First-principles data

As2O3 [C2] by HSE06 => calculated band gap E$_{g}$ 4.68 eV [expt.: As2O3 (monoclinic, P21/c): band gap 4.0 eV]
Ba$_{2}$AuO$_{2}$I [C2/m] by r2SCAN+rVV10 => crystallographic density D$_{x}$ 5.86 g/cc, E$_{coh}$ 4.63 eV atom⁻¹
FeCl3, sheet by r²SCAN => calculated E$_{g}$^dir 1.495 eV
Sr$_{2}$Hg [I4/mmm] by r2SCAN+rVV10 => formation energy -0.42 eV atom⁻¹
LuPtAuIn [F$\bar{4}$3m] by PBE => crystallographic density D$_{x}$ 14.18 g/cc, ΔE vs. competing phases 49 meV/atom, E$_{coh}$ 4.54 eV atom⁻¹, density of states at the Fermi level 0.43 per eV per atom
LuScS$_{2}$ [P6$_{3}$/mmc] by linear response in PBEsol => electron-phonon coupling constant 0.24
Nb3Cd [Pm-3n] by r²SCAN => magnetization M 0.00 μB per atom
SnSSe [P6$_{3}$mc], two-dimensional (2D) nanosheet, 2 monolayers by rev-vdW-DF2 => calculated band gap E$_{g}$ 0.76 eV [expt.: SnSSe (alloy, P-3m1): band gap 1.59 eV (nanostructure, diffuse reflectance)]
CrCoBe4 [F-43m] by r²SCAN => max. atomic moment 2.51 μ_B, volume magnetization μ$_{0M}$ 0.67 T, unsigned degree of spin polarisation at E$_{F}$ 80 %, energy of the lowest non-ferromagnetic order relative to the ferromagnetic state 149 meV per magnetic atom
VSe2 [P-3m1], sheet, 4 layers by PBE+D3(BJ) (remark: not the ground state) => E$_{vac}$ − E$_{F}$ 5.02 eV [expt.: VSe2 (P-3m1): work function 5 eV (film, 1 layer, 300 K, synchrotron photoemission)]
NaNbS$_{2}$ [P6$_{3}$/mmc], uniaxially strained by -0.5% along [0001] by PBEsol => lowest Γ-point phonon frequency excluding acoustic modes (imaginary reported as negative) 53.87 1/cm, lattice thermal conductivity at 300 K, averaged over x, y and z 14.18 W/m·K, in-plane (⊥ c) lattice thermal conductivity at 300 K 18.93 W/m·K, phonon thermal conductivity along the c-axis at 300 K 4.676 W/m·K, Tr(κ$_{L}$)/3 at 300 K with zero isotopic mass variance 14.25 W/m·K
hexagonal close-packed Li, Ga substitutional (Ga$_{\mathrm{Li}}$), 1 in every 36 substituted by SCAN => density of states within about 0.4 eV of the Fermi energy 0.416 states/eV per atom
Ga2Al2SiO8 [C2/m] by MACE-MPA-0+D3(BJ) (machine-learned potential) => K$_{0}$ 181 GPa
zinc-blende BP [F-43m], +3% biaxial strain in the (001) plane by PBEsol => lowest Γ-point phonon frequency excluding acoustic modes (imaginary reported as negative) 771.2 1/cm, average high-frequency dielectric constant 9.380, orientationally averaged refractive index in the long-wavelength limit 3.063, optical anisotropy Δn (n$_{e}$ − n$_{o}$) -0.111 [expt.: unstrained BP (F-43m): electronic permittivity 7.8 (300 K), refractive index 3]
NaZn$_{2}$ScS$_{4}$ [P$\bar{3}$m1] by r²SCAN => formation energy -1.48 eV atom⁻¹
Ni$_{2}$FeO$_{2}$(BO$_{3}$) ludwigite by r2SCAN+U => volume 9.4 A^3/atom [expt.: volume 9.38 Å³/atom (diffraction)]